At the PBE+D3(BJ) level, a sheet of TaNbS$_{4}$ in Cm, No. 8 (2 ML) shows a cleavage energy of 0.58 J/m2.
According to r2SCAN meta-GGA, Ni$_{10}$Rh$_{3}$H$_{5}$ in C2/m, No. 12 has a density of 9.29 g/cm³, an energy above competing phases of 64 meV/atom, a cohesive energy of 4.09 eV/atom and a states at Fermi level of 0.98 per eV per atom.
According to DFT (PBEsol), Heusler MgNi2In in Fm-3m has an elastic constant C44 of 88.06 GPa and a Poisson's ratio (Hill average) of 0.341.
At the DFT (PBEsol) level, ZrIrBe in Pnma, No. 62 shows a net magnetic moment of 0.00 μB/atom.
At the DFT (PBEsol) level, a neutral Al vacancy defect (Vac$_{\mathrm{Al}}$) (next to 6 Al and 6 Ni) in Ni$_{2}$Al$_{5}$ in P6$_{3}$/mmc, No. 194 (28-atom simulation cell, Ni-rich chemical potentials) shows a formation energy of 0.34 eV.
At the r2SCAN, of the electrons alone level, SbAsO$_{3}$ in P2$_{1}$, No. 4 shows a birefringence of 0.188 and a refractive index of 2.057.
According to r2SCAN meta-GGA, K$_{2}$B$_{12}$H$_{3}$I$_{9}$ in R3, No. 146 (window: 120 400) has a strongest Raman line between 120 and 400 cm⁻¹ of 143 cm⁻¹, a scattering efficiency of the strongest Raman line between 120 and 400 cm⁻¹ of 158.5 10⁻⁹ per cm and steradian, a scattering efficiency of all the Raman lines between 120 and 400 cm⁻¹, longitudinal ones aside of 372.7 10⁻⁹ per cm and steradian, a share of the strongest Raman line between 120 and 400 cm⁻¹ in the spectrum's area of 19 % and a highest vibration at Γ, without the longitudinal shift of 2667 cm⁻¹.
At the r2SCAN+U, with Eu²⁺ and U = 5 eV level, EuNi$_{4}$Cu in P6/mmm, No. 191 shows a position of the lowest empty 4f level by r2SCAN+U of 8.8 eV and a position of the highest filled 4f level by r2SCAN+U of -0.7 eV.
At the r2SCAN meta-GGA level, YAu$_{2}$Ge$_{2}$ in I4/mmm, No. 139 shows a volume of 19.8 Å³/atom.
At the r2SCAN+rVV10 level, K$_{2}$GeBr$_{6}$ in I4/m, No. 87 shows a net magnetic moment of 0.00 μB/atom.
According to DFT (PBE), Cs$_{3}$LiAu$_{4}$ in I-43m, No. 217 has a density of 6.15 g/cm³, an energy above competing phases of 154 meV/atom and a cohesive energy of 2.21 eV/atom.
According to DFT (PBE), RuO$_{2}$ in P4$_{2}$/mnm, No. 136 has a density of states within about 0.2 eV of the Fermi level of 0.585 states/eV per atom.
According to DFT (PBEsol), α-Sn in Fd-3m (at 6 GPa) has a density of states within about 0.2 eV of the Fermi level of 0.029 states/eV per atom, a shear modulus (Hill average) of 22.39 GPa, a Young's modulus (Hill average) of 60.65 GPa, an elastic constant C11 of 89.56 GPa, an elastic constant C12 of 59.31 GPa and an elastic constant C44 of 29.12 GPa. Experimentally, Sn (Fd-3m) at ambient pressure has a C11 of 69 GPa (semiconducting form) and a C44 of 36.2 GPa (semiconducting form). Experimentally, Sn (body-centred tetragonal, I41/amd) at ambient pressure has a shear modulus of 19 GPa. Experimentally, Sn (gray tin, Fd-3m) at ambient pressure has a C12 of 29.3 GPa. Experimentally, Sn (tetragonal (white tin), I41/amd) at ambient pressure has a Young's modulus of 53 GPa.
At the PET-OMat-S+D3(BJ) (machine-learned potential) level, a sheet of BiSbTe3 in R3m (2 layers) shows a cleavage energy of 0.40 J/m2.
At the PBEsol on HSE06 bands+SOC level, MgZnO2 in P3m1 (-1.5% biaxial strain in the (0001) plane) shows an electron mobility at 300 K (mean over directions) of 182.2 cm²/(V s), an electron mobility at 300 K (in the strained plane, on average) of 196.7 cm²/(V s) and an electron mobility at 300 K (normal to the strained plane) of 153.3 cm²/(V s).
According to r2SCAN meta-GGA, CaTi4N5 in R-3m has a logarithmic mean energy of the phonons that couple in r2SCAN of 30.6 meV, a London penetration depth without defects in r2SCAN of 60 nm, a coherence length without defects in r2SCAN of 32 nm, a spread of the superconducting gap over the Fermi surface in r2SCAN of 30 % and a product of λ and the phonons' mean square energy in r2SCAN of 1135 meV².
According to r2SCAN+rVV10, AlFr3Cl6 in P42/m has a formation energy of -2.17 eV/atom.
At the r2SCAN meta-GGA level, BeGa$_{2}$S$_{4}$ in I-4, No. 82 shows a net magnetic moment of 0.00 μB/atom.
According to a calculation of effective masses (r2SCAN on HSE06's structure, without spin-orbit coupling), dolomite-type CaSn(BO$_{3}$)$_{2}$ has a mean hole mass of 3.31 mₑ, a density-of-states mass of the electrons of 0.72 mₑ, an electron mass in the lightest direction of 0.58 mₑ, an electron mass in the heaviest direction of 1.23 mₑ, an electrons' distance to the next band at their edge of 2.81 eV and a density-of-states mass of the holes of 9.80 mₑ.
According to r2SCAN meta-GGA, Li$_{2}$AuIn in F-43m, No. 216 has a phonon-limited resistivity at 300 K of 9.1 μΩ cm.
At the r2SCAN meta-GGA level, Li$_{2}$PtP in R-3m, No. 166 shows a formation energy of -0.81 eV/atom.
At the r2SCAN meta-GGA level, Cs$_{2}$HgF$_{2}$ in P4/nmm, No. 129 shows a formation energy of -2.24 eV/atom.
At the MACE-MPA-0 (machine-learned potential) level, NaAg$_{2}$ in Fd-3m, No. 227 (+1% (001) biaxial strain) shows a volume of 22.2 Å³/atom. When unstrained NaAg2 (Fd-3m) is measured, the volume is 20.72 Å³/atom (diffraction).
According to r2SCAN meta-GGA, V$_{5}$O$_{11}$ in C2/m, No. 12 has a density of 3.63 g/cm³, an energy above competing phases of 56 meV/atom, a cohesive energy of 5.93 eV/atom and a states at Fermi level of 0.23 per eV per atom.